With r2SCAN with HSE06 band edges, we obtain for a Ge-on-La antisite in hexagonal La3CuGeS7 (space group P63, no. 173) a unpaired electrons (charge +1) of 0.00, a unpaired electrons (charge 0) of 1 and a unpaired electrons (charge -1) of 0.00. Calculations on Ca2SiB2O7 (space group P-421m) with r2SCAN yield a mean Bader basin volume (Ca) of 11.1 Å³, a mean Bader basin volume (Si) of 2.7 Å³, a mean Bader basin volume (B) of 1.2 Å³ and a mean Bader basin volume (O) of 13.4 Å³. With PET-MAD-S 1.6+D3(BJ) (machine-learned potential), we obtain for rhombohedral In3GaTe2Se2 (space group R3m, no. 160) an energy of formation of -0.52 eV/atom. With r2SCAN with spin–orbit coupling, we obtain for positive charge carriers (holes) in cubic CoSb3 (cobalt triantimonide) (space group Im-3, no. 204) (remark: The undoped crystal's own electrons and holes change the coefficient by 10 μV/K or more up to 10¹⁸ per cm³ at 600 K and up to 10¹⁹ at 900 K, and the second set's often at heavier doping and lower temperature too. Those values hang on the gap, and on giving electrons and holes the same relaxation time. HSE06 gives these bands a gap of 0.65 eV) a Seebeck coefficient at 300 K (doping 1e+18 per cm³) of 216 μV/K, a Seebeck coefficient at 300 K (doping 1e+19 per cm³) of 80 μV/K, a Seebeck coefficient at 300 K (doping 1e+20 per cm³) of 83 μV/K and a Seebeck coefficient at 300 K (doping 1e+21 per cm³) of 50 μV/K. With r2SCAN-L, we obtain for TaNb2MoC4 (space group Cm) (remark: doubtful: it includes the strain energy of another functional's geometry) an energy of formation of -0.49 eV/atom. With a hydrogen-like model (on r2SCAN+rVV10's band mass), we obtain for Se on As's site in CuAu-ordered Ga2SbAs (space group P-4m2) (remark: a hydrogen-like estimate) a defect's donor level by HSE06, below the conduction-band bottom of 0.00 eV and a defect's deepest level by HSE06, from the nearer band edge of 0.00 eV. With r2SCAN+U, we obtain for monoclinic Fe2TiO5 (ferric titanate) (space group C2/c, no. 15) (at 600 K) a lattice thermal conductivity within one 100 nm grain (a) of 2.4 W/(m K), a lattice thermal conductivity within one 100 nm grain (b) of 2.7 W/(m K) and a lattice thermal conductivity within one 100 nm grain (c) of 2.8 W/(m K). With HSE06+D3(BJ), we obtain for Ga3TeSe2 (space group Cm) (-1% biaxial strain in the (001) plane) a volume of 25.0 Å³/atom. Calculations on Pd5HgSe (space group P4/mmm) with r2SCAN yield a volume of 16.7 Å³/atom. Calculations on orthorhombic Ag2AuSbS4 (space group Pmn21, no. 31) with r2SCAN yield a nearest neighbours (Au–S) of 2.31 Å, a nearest neighbours (Sb–S) of 2.33 Å and a nearest neighbours (Ag–S) of 2.53 Å. Calculations on cubic Mg7Sn (space group Fm-3m, no. 225) with r2SCAN (remark: doubtful: the k-mesh, or the interpolation on it, may be too coarse) yield a density of states within about 0.2 eV of the Fermi level of 0.443 states/eV per atom. With r2SCAN+rVV10, we obtain for orthorhombic In4Te3 (tetraindium tritelluride) (space group Pnnm, no. 58) a percent change of axes for 1 percent of volume (a) of 0.32, a percent change of axes for 1 percent of volume (b) of 0.60 and a percent change of axes for 1 percent of volume (c) of 0.09. With r2SCAN with spin–orbit coupling, we obtain for electron carriers in tetragonal AlPSe4 (space group P-42c, no. 112) a Seebeck coefficient at 600 K (doping 1e+18 per cm³) of -566 μV/K, a Seebeck coefficient at 600 K (doping 1e+19 per cm³) of -368 μV/K and a Seebeck coefficient at 600 K (doping 1e+20 per cm³) of -182 μV/K. Calculations on h-boron nitride (+0.75% uniaxial strain along [1-100]) with GFN1-xTB (tight binding) yield an energy relative to the unstrained cell of 1.239 meV/atom and a uniaxial stress, positive in tension of 5.660 GPa. With HSE06, we obtain for N at an interstitial site neighboring a Si-on-C antisite in 4H-silicon carbide (remark: Si_C–N_i(+3) can rearrange into a lower defect; Si_C–N_i can rearrange into a lower defect; N_i can rearrange into a lower defect) a binding energy (positive if they attract) (Fermi level at the valence band's top) of 2.98 eV. With HSE06, we obtain for the Al vacancy neighboring Be substituting for Al in zinc-blende aluminum arsenide (remark: Be_Al–v_Al can rearrange into a lower defect; v_Al can rearrange into a lower defect) a binding energy (positive if they attract) (Be_Al(-1) + v_Al(-1) → Be_Al–v_Al(-2)) of -0.17 eV, a binding energy (positive if they attract) (Be_Al(-1) + v_Al(-2) → Be_Al–v_Al(-3)) of -0.44 eV and a binding energy (positive if they attract) (Be_Al(-1) + v_Al(-3) → Be_Al–v_Al(-4)) of -1.12 eV. Calculations on tetragonal GeRu2O6 (space group P-421m, no. 113) with r2SCAN yield a largest atomic moment of 0.94 μB, a magnetisation of 0.00 T and a size of the spin polarisation at Fermi level of 0.00 %. With r2SCAN, we obtain for monoclinic InTaO3 (space group C2/m, no. 12) an electrons per atom (filled shells, In 5s) of 1.6, a band centre from the valence band top (filled shells, In 5s) of -2.44 eV, an electrons per atom (filled shells, In 5p) of 0.7, a band centre from the valence band top (filled shells, In 5p) of -2.96 eV, an electrons per atom (filled shells, Ta 5d) of 2.3 and a band centre from the valence band top (filled shells, Ta 5d) of -5.18 eV. Experimentally, CaWO4 (I41/a) has a formation enthalpy of -1645 kJ/mol (298 K, Barin's thermochemical tables). With HSE06, we obtain for CaWO4 (space group I41/a) an energy of formation of -2.67 eV/atom. With r2SCAN+rVV10 shifted to the HSE06 gap, we obtain for orthorhombic BaSrMgS3 (space group Pnma, no. 62) a refractive index at 589 nm (along a) of 2.20, a refractive index at 589 nm (along b) of 2.19 and a refractive index at 589 nm (along c) of 2.20. Calculations on rhombohedral ordered CdSe0.125Te0.875 (space group R3m, no. 160) with r2SCAN yield an energy of formation of -0.58 eV/atom. With r2SCAN+D3(BJ), we obtain for monoclinic ZrSn2S4Se2 (space group Cm, no. 8) (+1.5% biaxial strain in the (010) plane, other dimensions held) a mean distance to the nearest neighbour of 2.586 Å, a shortest distance from Se to its first shell of neighbours of 2.654 Å and a longest distance from Se to its first shell of neighbours of 2.829 Å. Calculations on Sc2SnTe (space group I41/amd) with r2SCAN+rVV10 yield a resistivity times mean free path along worst axis of 54.9 ×10⁻¹⁶ Ω m². Calculations on monoclinic Cs4AuI2Cl (space group P2/m, no. 10) with r2SCAN+rVV10 yield an electron density of states mass of 1.2 m_e, an effective density of conduction states at 300 K of 3.3e+19 per cm³, a distance to the next conduction band of 0.30 eV, a hole mass of 3.1 m_e, a hole density of states mass of 3.2 m_e and an effective density of valence states at 300 K of 1.4e+20 per cm³. With r2SCAN, we obtain for AgCuHgGeTe4 (space group I-4) an energy of formation of -0.14 eV/atom. With r2SCAN, we obtain for tetragonal LuScTi4Co6 (space group I4/mmm, no. 139) (at 5 GPa) a calculated band gap of 0.00 eV. With r2SCAN with HSE06 band edges, we obtain for SiGe(001) covered by Sc an electron barrier of 0.25 eV and a hole barrier of 0.78 eV. With r2SCAN, we obtain for monoclinic Sc2Pd4Zn3 (space group C2/m, no. 12) an elastic constant (C44) of 58.7 GPa, an elastic constant (C55) of 39.4 GPa, an elastic constant (C66) of 66.1 GPa, an elastic constant (C15) of 23.0 GPa, an elastic constant (C25) of -7.2 GPa and an elastic constant (C35) of -24.4 GPa. Calculations on orthorhombic Li2Si2O5 (lithium disilicate) (space group Ccc2, no. 37) (at 300 K) with r2SCAN yield a lattice thermal conductivity (a) of 8.4 W/(m K), a lattice thermal conductivity (b) of 6.6 W/(m K) and a lattice thermal conductivity (c) of 11 W/(m K). With HSE06, we obtain for W5Si3 (space group I4/mcm) (+0.8% biaxial strain in the (110) plane) a density of states within about 0.4 eV of the Fermi level of 0.450 states/eV per atom, an energy relative to the unstrained cell of 3.112 meV/atom and a mean in-plane stress, positive in tension of 4.242 GPa. Calculations on monoclinic KCrSnO4 (space group Pm, no. 6) with HSE06 yield a calculated least direct gap of 4.39 eV and a calculated band gap with spin-orbit coupling of 4.23 eV. Calculations on monoclinic FeAu2ScO6 (space group C2/c, no. 15) with r2SCAN+U yield an elastic constant (C11) of 273 GPa, an elastic constant (C12) of 98.9 GPa, an elastic constant (C13) of 140 GPa, an elastic constant (C22) of 302 GPa, an elastic constant (C23) of 67.2 GPa and an elastic constant (C33) of 199 GPa.